Computed values

r²SCAN+rVV10 gives C<sub>18</sub>H<sub>22</sub>NiO<sub>14</sub> [P-1] a magnetic moment per atom of 0.00 μB/atom.

hybrid DFT (HSE06) predicts that BaFe<sub>2</sub>IrO<sub>6</sub>(O<sub>2</sub>) [C2/m] has a theoretical lowest direct bandgap of 0.84 eV.

DFT (r2SCAN) gives Pb<sub>4</sub>GeSe<sub>2</sub>Te<sub>3</sub> [R3m] a minimum optical phonon frequency ω<sub>min</sub> at the Γ point (imaginary modes negative) of -41.98 cm-1.

DFT (r2SCAN) gives the yttrium cobalt germanide Y<sub>3</sub>CoGe<sub>2</sub> [Pnma] a saturation magnetic polarisation J<sub>s</sub> of 0.006 T and a P(E<sub>F</sub>) of -53 %.

DFT-PBEsol gives tetragonal Ag2BePbTe4 [I-42m] a density of states within about 0.2 eV of the Fermi energy of 0.474 states/eV per atom.

DFT (LDA) predicts that trigonal MoSSe3V [P3m1] has a density of states within about 0.2 eV of the Fermi energy of 0.318 states/eV per atom, an electron spin polarization in an energy window around E<sub>F</sub> of -20.19 % and a maximum local spin moment of 0.830 μB.

DFT (r2SCAN) gives CsGeSbI6 [P-31c] a hole effective mass (harmonic mean over directions) of 4.626 m0 and a configurational energy (P312 ordering taken as zero) of -0.017 meV/atom.

DFT (LDA) gives wurtzite lithium bromide an average volume per atom of 23.0 Å³/atom. When LiBr (Fm-3m) is measured, the volume is 20.81 Å³/atom (diffraction).

HSE06 with spin–orbit coupling gives In0.5625Al0.4375As0.5Sb0.5/In0.5625Al0.4375As on In0.9375Ga0.0625As(001) a conduction band offset E<sub>c</sub>(In<sub>0.5625</sub>Al<sub>0.4375</sub>As) − E<sub>c</sub>(In<sub>0.5625</sub>Al<sub>0.4375</sub>As<sub>0.5</sub>Sb<sub>0.5</sub>) of -0.268 eV, a valence band offset E<sub>v</sub>(In<sub>0.5625</sub>Al<sub>0.4375</sub>As<sub>0.5</sub>Sb<sub>0.5</sub>) − E<sub>v</sub>(In<sub>0.5625</sub>Al<sub>0.4375</sub>As) of 0.338 eV, a theoretical E<sub>g</sub>(In<sub>0.5625</sub>Al<sub>0.4375</sub>As<sub>0.5</sub>Sb<sub>0.5</sub>) of 0.922 eV and a theoretical E<sub>g</sub>(In<sub>0.5625</sub>Al<sub>0.4375</sub>As) of 0.992 eV.

r²SCAN+rVV10 gives TlLa4Te3 [Pm-3m] a shear modulus of elasticity of 30 GPa and a Young's modulus of 76 GPa.

r²SCAN+rVV10 shifted to the HSE06 gap gives Ba2Te2S5 [P-1] a principal index of refraction at λ = 589 nm with vibration direction 34° from c of 1.67, a refractive index n at 40° from [010] (λ = 589 nm) of 2.33 and a refractive index at 589 nm in a direction 18° from the a axis of 3.05.

r²SCAN+rVV10 gives the potassium scandium tin sulfide K<sub>2</sub>Sc<sub>2</sub>SnS<sub>6</sub> [C2/m] (at 300 K) an intragrain lattice thermal conductivity along a for a grain size of 100 nm of 2.4 W/mK, a b-axis κ<sub>ph</sub> within one 100 nm crystallite of 2.3 W/mK and a lattice contribution to the thermal conductivity along c within one grain of size 100 nm of 1.2 W/mK.

DFT (r2SCAN) predicts that the potassium mercury beryllium fluoride KHgBe<sub>2</sub>F<sub>8</sub> [C2/m] has an electron effective mass along a of 9.4 m0 and an electron effective mass along b of 16 m0.

LDA+U gives Nd<sub>3</sub>SiN [Pm-3m] a magnetic moment per atom of 1.90 μB/atom.

hybrid DFT (HSE06) predicts that the hafnium zirconium molybdenum oxide HfZrMo<sub>4</sub>O<sub>16</sub> [C2/m] (+1% uniaxial strain along [100]) has a theoretical band gap E<sub>g</sub> of 4.23 eV.

r²SCAN+U gives the magnesium tungsten molybdenum oxide Mg<sub>2</sub>WMoO<sub>6</sub> [P1] a CBM effective mass of 6.80 m0.

DFT (r2SCAN) gives Gd4N2Se3 [C2/m] an average volume per atom of 23.6 Å³/atom.

DFT (r2SCAN) gives Ba3Al10TiO20 [C2/m] (at 300 K) a κ<sub>lat</sub> of 4.3 W/mK, a lattice thermal conductivity κ<sub>pure</sub> of isotopically pure material of 4.3 W/mK, a polycrystalline lattice thermal conductivity (100 nm grain size) of 2.9 W/mK, a lattice thermal diffusivity (D<sub>lat</sub>) of 1.9 mm²/s, a volumetric heat capacity at constant volume of 2.31 MJ/(m³ K) and a specific-heat-weighted anharmonic phonon linewidth in percent of frequency of 1.7.

r²SCAN+rVV10 gives InGa2I3 [I4/mmm] a distance to the convex hull of 127 meV/atom, an atomization energy per atom of 2.50 eV per atom, a ρ<sub>calc</sub> of 4.80 g/cm3 and a formation energy with SOC of -0.311 eV per atom.

DFT (r2SCAN) gives vanadium tetraphosphide [C2/c] an EFG tensor eigenvalue V<sub>zz</sub> for V of 1.55 ×10²¹ V/m², an EFG asymmetry parameter η at the V site of 0.80, an unsigned quadrupole coupling constant (QCC) of V of 1.95 MHz and a max. NQR freq. (V) of 0.388 MHz.

hybrid DFT (HSE06) gives the cesium gold iodide Cs<sub>2</sub>AuI [Cmcm] (remark: doubtful: it relaxed to a cell whose proportions differ from the given one's by over 8%) a theoretical band gap E<sub>g</sub> of 2.20 eV.

DFT (r2SCAN) predicts that a dilute Sn solute in ErPdAs [Pnma] (remark: it replaces As; with a chemical potential of -0.84 eV for the replaced atom) has an impurity solution energy relative to its pure element of 0.69 eV.

r²SCAN+rVV10 gives RbNaAgBi [P21/m] an unsigned quadrupole coupling constant (QCC) of Na of 1.38 MHz, a max. NQR freq. (Na) of 0.689 MHz, an EFG tensor eigenvalue V<sub>zz</sub> for Ag of -18.0 ×10²¹ V/m², an EFG asymmetry parameter η at the Ag site of 0.41, an EFG tensor eigenvalue V<sub>zz</sub> for Bi of 23.4 ×10²¹ V/m² and an EFG asymmetry parameter η at the Bi site of 0.77.

DFT (r2SCAN) predicts that the lanthanum bismuth oxide La<sub>2</sub>Bi<sub>2</sub>O<sub>7</sub> [P2<sub>1</sub>] has a CBM effective mass of 1.80 m0.